We ran PBE+D3(BJ) on a sheet of BiScSTe2 [R3m] (2 layers) and found that its cleavage energy is 0.77 J/m².
When tetragonal Mo2RuCu [P4mm] is calculated with PBEsol, the lowest optical phonon at the zone centre (negative if imaginary) is 91.24 cm⁻¹.
When Pt2Ga3 [P-3m1] is calculated with r2SCAN, the resistivity times mean free path, ρλ (along c) is 26.01 10⁻¹⁶ Ω m².
We ran HSE06@PBE on orthorhombic Ge2N2O [Cmc21] (-1.2% [001] uniaxial strain) and found that its calculated smallest direct gap is 4.175 eV.
When LiLu2S4 [Fd-3m] is calculated with r2SCAN, the density is 4.98 g/cm³, the energy above competing phases is 165 meV/atom, the cohesive energy is 5.01 eV/atom and the states at Fermi level is 0.59 per eV per atom.
We ran r2SCAN+rVV10 on monoclinic CaGeP2S6 [P21] and found that its volume is 21.9 Å³ per atom.
When KHfF5 [Cmce] is calculated with r2SCAN, the energy of formation is -3.85 eV per atom.
When orthorhombic HfAu3 [Pmmn] is calculated with r2SCAN, the density is 17.84 g/cm³, the energy above competing phases is -13 meV/atom, the cohesive energy is 4.66 eV/atom and the states at Fermi level is 0.40 per eV per atom.
We ran r2SCAN+rVV10 on ScRhTe [F-43m] and found that its calculated least direct gap is 0.89 eV.
When rocksalt CaTe [Fm-3m] is calculated with LDA, the volume is 30.1 Å³ per atom. As measured, it has a volume of 31.93 Å³/atom (diffraction).
When trigonal RaPdH2 [P3121] is calculated with r2SCAN, the energy of formation is -0.53 eV per atom.
When cubic Pd [Fm-3m] ((001)-plane biaxial strain: -3%) is calculated with PBEsol, the resistivity from phonons at 300 K (in the basal plane) is 8.131 μΩ cm, the resistivity from phonons at 300 K (along c) is 7.810 μΩ cm, the electron-phonon coupling constant λ is 0.370 and the electrons' mean free path at 300 K is 7.205 nm. When unstrained Pd (Fm-3m) is measured, the resistivity is 10.8 μΩ cm (293 K). When unstrained Pd (fcc, Fm-3m) is measured, the resistivity is 10.8 μΩ cm (273 K).
We ran PBEsol on rhombohedral Ca3AsPO8 [R3m] (+3% [11-20] uniaxial strain) and found that its calculated band gap is 4.25 eV.
When rhombohedral Na2GeB3 [R-3m] is calculated with r2SCAN+rVV10, the net moment is 0.00 μB per atom.
We ran LDA on rhombohedral Sb2Se3 and found that its lowest optical phonon at the zone centre (negative if imaginary) is 57.55 cm⁻¹.
When CsCl-type RhAl (under 3 GPa) is calculated with PBEsol, the bulk modulus is 227 GPa.
We ran HSE06 on rhombohedral MnFe2O4 [R3m] and found that its largest atomic moment is 4.15 μB, its magnetisation is 0.76 T and its lead of parallel spins over the best other order is -168 meV per magnetic atom. In experiments on MnFe2O4 (spinel, Fd-3m), the ordered moment is 4.6 μB (for Mn, 4.2 K, tetrahedral A site, neutron diffraction) and the saturation magnetisation is 0.5 T (293 K).
We ran r2SCAN, of the electrons alone on Tl2PbSiTe4 [I-42m] and found that its birefringence is 0.377 and its refractive index is 3.438.
When RbAl2TaO6 [R-3] is calculated with r2SCAN, the volume is 15.0 Å³ per atom.
When B2 PdBe is calculated with r2SCAN+rVV10, for the best-conducting or the mean polarisation (remark: above a zero of ε1 at 4.88 eV that is too damped to count), the energy of the lowest plasmon for the best-conducting or the mean polarisation is 15.75 eV.
We ran r2SCAN on NaAgHfF6 [P-6] and found that its density is 6.63 g/cm³ and its cohesive energy is 4.94 eV/atom.
We ran DD-r2SCANH with spin-orbit coupling on rhombohedral LuAuO2 [R-3m] and found that its calculated band gap is 3.76 eV.
When WVS3Te [P3m1] is calculated with r2SCAN, the density of states within about 0.2 eV of the Fermi level is 0.266 states/eV per atom, the spin polarisation near the Fermi level is -59.96 % and the largest spin moment on one atom is 0.847 μB.
We ran a learned potential, quasi-harmonic to first order, on a structure that the potential relaxed and DFT didn't on hexagonal Zr3Nb2Ge3B [P63/mcm] and found that its mean linear thermal expansion at 300 K by a learned potential is 6.9 10⁻⁶/K, its mean linear thermal expansion from 300 to 1000 K by a learned potential is 7.4 10⁻⁶/K, its mean Grüneisen parameter at 300 K by a learned potential is 1.53, its thermal pressure coefficient at 300 K by a learned potential is 3.42 MPa/K, its thermal expansion along a at 300 K by a learned potential is 6.5 10⁻⁶/K and its thermal expansion along b at 300 K by a learned potential is 6.5 10⁻⁶/K.
When rhombohedral CsK2Ag3Bi2 [R-3m] is calculated with r2SCAN+rVV10, the density is 6.03 g/cm³, the energy above competing phases is -3 meV/atom and the cohesive energy is 2.49 eV/atom.
When LaPd3Ga2 [P6/mmm] is calculated with r2SCAN, the energy of formation is -0.84 eV per atom.
When delafossite AgTaN2 is calculated with r2SCAN+rVV10, the density is 9.87 g/cm³, the energy above competing phases is 223 meV/atom and the cohesive energy is 5.90 eV/atom.
We ran HSE06 on rhombohedral CsMgH3 [R-3m] and found that its calculated band gap is 3.68 eV.
When MgBe2Ta2N4 [R-3m] is calculated with HSE06, the calculated least direct gap is 1.36 eV.
When cubic AgCuAl [F-43m] is calculated with SevenNet-0 (machine-learned potential), the lowest optical phonon at the zone centre (negative if imaginary) is 157.2 cm⁻¹.
When hexagonal Ti3Al [P63/mmc] (under 1.5 GPa) is calculated with PET-OMAD-S (machine-learned potential), the lowest optical phonon at the zone centre (negative if imaginary) is 69.91 cm⁻¹.
When rhombohedral Co2Rh4ZnGa [R-3m] (double counting: fixed, kelvin: 600) is calculated with PBEsol+DMFT at 600 K with a fixed double counting, paramagnetic, the paramagnet's gap by DMFT is 0.0 eV, the paramagnet's largest lasting local moment along one axis by DMFT is 1.9 μB and the largest instantaneous local moment along one axis by DMFT is 2.06 μB.